First-principles data

With r²SCAN, we obtain for CuZn3 (P63/mmc) a position of the reflectivity dip of 660 nm and a minimum reflectance of the dip of 30 %.
With dielectric-dependent PBE0, we obtain for the a-Zr$_{0.7}$Si$_{0.3}$O$_{1.45}$N$_{0.36}$–GaN interface (remark: a learned potential made the glass) a computed insulator band gap of 4.731 eV.
Calculations on BaCoRuO$_{6}$ (P312) with r2SCAN+U yield a total magnetic moment per atom of 0.00 μ_B/atom.
With r2SCAN+rVV10, we obtain for Cs2PbNpS4 (P2/m) an effective electron mass in the b direction of 5.1 m_0 and an electron m* (∥ c) of 18 m_0.
Calculations on ScZrIrCu (F$\bar{4}$3m) with r²SCAN yield a 400–700 nm absorption cross section per volume of a sphere in water in the small-particle limit of 19 μm²/μm³ and a 700–1350 nm absorption cross section per volume of a sphere in water in the small-particle limit of 7.0 μm²/μm³.
With r2SCAN+rVV10, we obtain for C$_{12}$H$_{6}$N$_{18}$ORb$_{2}$ (C2/c) a 44 component of the elastic stiffness tensor in Voigt notation of 9.8 GPa, a 55 component of the elastic stiffness tensor in Voigt notation of 12.3 GPa, a 66 component of the elastic stiffness tensor in Voigt notation of 9.9 GPa, a 15 component of the elastic stiffness tensor in Voigt notation of 9.9 GPa, a 25 component of the elastic stiffness tensor in Voigt notation of 2.7 GPa and a 35 component of the elastic stiffness tensor in Voigt notation of 5.8 GPa.
With r²SCAN, we obtain for Ca$_{5}$As$_{3}$ (P6$_{3}$/mcm) a mean atomic volume of 26.4 Å^3/atom.
With r²SCAN, we obtain for GaNbO4 (Pnc2) an average vibrational frequency of the gallium atoms of 214 1/cm, an average vibrational frequency of the niobium atoms of 257 1/cm and an average vibrational frequency of the oxygen atoms of 461 1/cm.
With r2SCAN+rVV10, we obtain for P4/mmm MnPt(001) on Im-3m Fe(100) a minimum interfacial distance of 2.58 Å.
With r²SCAN, we obtain for the (201) facet of Hf$_{2}$NbSi$_{2}$ (P4/mbm) an E$_{surf}$ of 2.26 J/m2.
Calculations on MgGePAs (I2$_{1}$2$_{1}$2$_{1}$) with PET-MAD-S 1.6 (machine-learned potential) yield a wavenumber of the lowest-lying optical phonon at the Brillouin zone centre (negative if imaginary) of 95.29 1/cm.
Calculations on La2MgAu3Ga4 (P-4m2) with r²SCAN yield an electric field gradient V$_{zz}$ at La of 7.92 ×10²¹ V/m², a η$_{Q}$(La) of 0.17, a modulus of the lanthanum nuclear quadrupole coupling e²Qq/h of 39.4 MHz, a frequency of the uppermost La NQR line of 8.43 MHz, an electric field gradient V$_{zz}$ at Mg of -0.97 ×10²¹ V/m² and a η$_{Q}$(Mg) of 0.00.
With r²SCAN, we obtain for ferruccite (sodium tetrafluoroborate) (Cmcm) a mean atomic volume of 11.6 Å^3/atom. In experiments on it, the volume is 12.11 Å³/atom (diffraction).
Calculations on RaEuSi$_{4}$N$_{7}$ (P6$_{3}$mc) with r²SCAN yield an absolute value of the spin moment μ$_{S}$ at the Eu site (SOC included) of 5.96 Bohr magnetons and a total spin moment (SOC included) of 5.97 μB per formula unit.
Calculations on La$_{2}$MnTaN$_{5}$ (Cmc2$_{1}$) with HSE yield a computed band gap E$_{g}$ of 0.00 eV.
Calculations on V$_{5}$CrFe$_{2}$ (I4/mmm) with r2SCAN + spin-orbit coupling yield a magnetic polarization J (spin only) of 0.15 T.
With r2SCAN+U, we obtain for Pb$_{2}$Mn$_{2}$O$_{5}$ (Pnma) an energy offset ΔE to the next same-spin valence band of 0.02 eV.
Calculations on ScPd$_{5}$Al$_{2}$ (I4/mmm) with r²SCAN yield a ΔE$_{f}$ of -0.94 eV/atom.
Calculations on V4NiAuC2 (P-6m2) with r²SCAN yield a reflectivity (450 nm) of 57 %, a reflectivity (550 nm) of 63 %, a reflectivity (633 nm) of 60 % and a reflectivity (650 nm) of 60 %.
Calculations on cesium zirconate (Cmcm) with r²SCAN yield an ω$_{LO}$,max of 725 1/cm.
With r²SCAN, we obtain for Ni$_{8}$PtP$_{2}$ (Cm) a Drude plasma frequency of 2.62 eV, a root mean square (RMS) electron velocity on the Fermi surface of 1.99 ×10⁵ m/s, an electrical resistivity times electron MFP of 15.3 ×10⁻¹⁶ Ω m², a lowest plasma frequency ω$_{p}$ of 2.09 eV, a maximum plasma frequency of 3.36 eV and a ρλ product along the best axis of 9.65 ×10⁻¹⁶ Ω m².
With r2SCAN+U shifted to the HSE06 gap, we obtain for CrP$_{4}$O$_{11}$ (P2$_{1}$/c) a long-wavelength refractive index of 1.57, an electronic part of the relative permittivity (ε$_{el}$) of 2.47, a RI at 589 nm of 1.58, a long-wavelength birefringence of 0.039, a birefringence Δn at 589 nm of 0.041 and a reciprocal dispersive power of 70.
With r²SCAN, we obtain for Y2TaRh4Ge3 (P-4m2) a computed band gap E$_{g}$ of 0.00 eV.
With PET-OMAD-S (machine-learned potential), we obtain for Ni2B (I4/mcm) (+2.4% uniaxial strain along [001], other dimensions held) a wavenumber of the lowest-lying optical phonon at the Brillouin zone centre (negative if imaginary) of 127.8 1/cm.